Calculated properties

crystal & space group & case & theory & remark & result & experiment \\
\hline
infinite-layer NiLaO$_{2}$ & - & - & vdW-DF2 & - & lattice constant a 4.072 Å; lattice constant c 3.447 Å & a = 3.958, c = 3.363 Å (infinite-layer tetragonal, 300 K, powder XRD) \\
inverse spinel SnZn$_{2}$O$_{4}$ & #74 & hydrogen interstitial defect (H$_\text{i}$), in the growth that favours it most & r2SCAN with HSE06 band edges & - & formation energy with Fermi level at valence band top (charge +1) -1.37 eV; formation energy with Fermi level at valence band top (charge 0) 1.41 eV & - \\
RhAc$_{2}$PrO$_{7}$ & #63 & - & r2SCAN & 4f moments left out; the magnetic order is undecided & largest atomic moment 0.87 μB; magnetisation 0.14 T; lead of parallel spins over the best other order 1 meV per magnetic atom & - \\
Mn$_{2}$BiO$_{6}$ & #162 & - & HSE06 & - & highest vibration at Γ, without the longitudinal shift, in HSE06 722 cm⁻¹; strength of the strongest infrared line in HSE06 5036 km/mol per formula unit; strength per volume of all the infrared lines in HSE06 113.92 km/mol per Å³; share of the strongest infrared line in the strength of all, in HSE06 45 %; frequency of the strongest infrared line in HSE06 479 cm⁻¹ & - \\